Computed values

According to r2SCAN with HSE06 band edges, Cl incorporated on the O sublattice in VGaO4 in Cmcm (site 8f at 0 0.24 0.03, in the growth that favours it most) (remark: further charges may be stable) has a formation energy (charge 0, Fermi level at VBM) of 2.29 eV.
At the LAK level, the neutral Zr vacancy in Sc3ZrN4 in Pm-3m (32-atom cell) shows a DOS near EF (about ±0.4 eV) of 0.009 states/eV per atom.
At the r2SCAN + spin-orbit coupling level, ilmenite-type VCuO3 in R-3 (remark: The undoped crystal's own electrons and holes change the coefficient by 10 μV/K or more up to 10¹⁹ per cm³ at 600 K and up to 10²⁰ at 900 K, and the second set's often at heavier doping and lower temperature too. Those values, of which some even have their sign reversed, hang on the gap, and on giving electrons and holes the same relaxation time. r2SCAN usually makes a gap too narrow. HSE06 gives these bands a gap of 1.43 eV) shows a Seebeck coefficient S (undoped, DOS scattering, 600 K) of -348 uV/K and a Seebeck coefficient S (undoped, DOS scattering, 900 K) of -218 uV/K.
According to r2SCAN with HSE06 band edges, Cu incorporated on the Ti sublattice in TiZrPb2O6 in R3m (in the growth that favours it most) has a formation energy with the Fermi level at midgap of 0.51 eV.
According to DFT-LDA, Hf2N2S in P-3m1 (at 8 GPa) has a calculated band gap of 0.75 eV.
At the DFT (r2SCAN) level, Ga6GeAs4TeSe4 in P1 shows a mass per unit volume of 5.20 g cm⁻³, a ΔE vs. competing phases of 36 meV/atom and an atomisation energy per atom of 3.26 eV per atom.
At the hybrid DFT (HSE06) level, C8H6Cd2I4N4 in P21/c shows a calculated band gap of 2.35 eV.
According to DFT (PBEsol), GaAs in P42/mnm has a volume of 23.9 Å^3/atom. As measured, GaAs (F-43m) has a volume of 22.59 Å³/atom (diffraction).
According to DFT (r2SCAN), Ru2Si on CdSe(0001) has a γ_int of 1.22 J/m².
According to r2SCAN+rVV10, CsLi2Sb in R-3m has a G of 7 GPa and a modulus of elasticity of 17 GPa.
According to DFT (PBEsol), Rh2O3(II)-type Al2O3 has a softest optical mode frequency at q = 0 (negative if unstable) of 203.3 cm-1, an average ε∞ of 3.439 and a n∞ (orientational average) of 1.854. In experiments on Al2O3 (phase not stated), the electronic permittivity is 3.1 (from n squared) and the refractive index is 1.7 (mean value over 0.22-4.5 um).
According to DFT (r2SCAN), InIr2Mg2Sc5 in P4/mbm has an abs(CQ) for In of 141 MHz and a max. NQR freq. (In) of 23.5 MHz.
According to DFT (r2SCAN), In3NbHf4 in P4/mmm has a per-atom electron population of the occupied Hf(5d) states of 3.0, a centre of gravity of the occupied Hf 5d states with respect to the Fermi energy of -1.87 eV, a per-atom electron population of the occupied Nb(4d) states of 4.4, a centre of gravity of the occupied Nb 4d states with respect to the Fermi energy of -1.53 eV, a per-atom electron population of the occupied In(5s) states of 1.1 and a centre of gravity of the occupied In 5s states with respect to the Fermi energy of -6.41 eV.
According to r2SCAN+U, PdNiZnF6 in P-31c has a nearest-neighbour Ni–F distance of 2.00 Å, a nearest-neighbour Zn–F distance of 2.03 Å and a nearest-neighbour Pd–F distance of 2.19 Å.
According to DFT (r2SCAN), SrAs2F12 in I-42d has a Bader partial charge averaged over Sr sites of 1.78 e, a Bader partial charge averaged over As sites of 3.27 e and a Bader partial charge averaged over F sites of -0.69 e.
According to r2SCAN+U, Co2F7 in C2/c has a volume of 12.2 Å^3/atom.
At the DFT (r2SCAN) level, ScSr2O3F in P4/nmm shows an ab-plane hole mass of 1.2 mₑ.
At the r2SCAN + spin-orbit coupling level, MgSrBaAsP in Cmc21 shows a ratio of a-axis electrical conductivity to relaxation time at 600 K without doping of 3e-05 ×10¹⁸ per Ω m s, a ratio of a-axis electrical conductivity to relaxation time at 900 K without doping of 0.0039 ×10¹⁸ per Ω m s, an undoped electrical conductivity over relaxation time along the b axis at 600 K of 8.4e-06 ×10¹⁸ per Ω m s, an undoped electrical conductivity over relaxation time along the b axis at 900 K of 0.0010 ×10¹⁸ per Ω m s, a c-axis electrical conductivity per relaxation time σ/τ of the undoped material at 600 K of 1.5e-05 ×10¹⁸ per Ω m s and a c-axis electrical conductivity per relaxation time σ/τ of the undoped material at 900 K of 0.0018 ×10¹⁸ per Ω m s.
According to r2SCAN+rVV10, UP2S6 in P42/m (at 600 K) has a heat-carrier mean free path (median) of 32 nm, a median phonon group velocity (heat-carrying modes) of 2.0 km s⁻¹ and a median relaxation time τ of the heat carriers of 12 ps.
At the DFT (r2SCAN) level, Y2EuF8 in Cm shows a Eu-site Vzz of 8.56 ×10²¹ V/m², an asymmetry parameter of the electric field gradient at Eu of 0.31, an abs(CQ) for Eu of 187 MHz, a max. NQR freq. (Eu) of 55.0 MHz, an Y-site Vzz of 5.10 ×10²¹ V/m² and an asymmetry parameter of the electric field gradient at Y of 0.11.
At the DFT (r2SCAN) level, MnFe6Pt in Pmm2 shows a volume of 12.6 Å^3/atom.
According to hybrid DFT (HSE06), Na2Al2O7B2 in P-31c has a calculated direct gap Eg^dir of 6.14 eV and a calculated Eg^SOC of 6.10 eV.
According to r2SCAN+rVV10, In2UTe3 in C2/m has a calculated Eg^SOC of 0.00 eV.
According to DFT (r2SCAN), GaCu8Sc3 in R3m has an elastic constant C11 of 189 GPa, an elastic constant C12 of 94.0 GPa, an elastic constant C13 of 82.4 GPa, an elastic constant C33 of 195 GPa, an elastic constant C44 of 42.4 GPa and an elastic constant C14 of -7.5 GPa.